Benchmark for monoclinic ZnSiO3 pyroxene

### Volume
| source | value | notes |
|---|---|---|
| r2SCAN+rVV10 | 10.88 Å³/atom | calculated |
| r2SCAN | 11.09 Å³/atom | calculated |
| experiment | 11.05 Å³/atom | diffraction |
| experiment | 11.05 Å³/atom | diffraction |

### Bulk modulus
| source | value | notes |
|---|---|---|
| r2SCAN+rVV10 | 98 GPa | calculated |
| r2SCAN | 87 GPa | calculated |
| experiment | 75 GPa | clinopyroxene HT-C2/c |
| experiment | 73.9 GPa | single crystal, single-crystal X-ray P-V data to 1.92 GPa |

### Heat capacity at 300 K
| source | value | notes |
|---|---|---|
| r2SCAN | 85 J/(K mol ZnSiO3) | calculated |
| experiment | 84.8 J/(mol K) | heat capacity, monoclinic, 298 K |

### Formation energy
| source | value | notes |
|---|---|---|
| r2SCAN | -2.463 eV/atom | calculated |
| r2SCAN+rVV10 | -2.505 eV/atom | calculated |
| experiment | -1262 kJ/mol, or -2.616 eV/atom | formation enthalpy, monoclinic, 298 K |